We ran r2SCAN on Cs2LiGaF6 [P-3m1] and found that its volume per atom is 17.0 Å3/atom. In experiments on it, the volume is 17.20 Å³/atom (diffraction).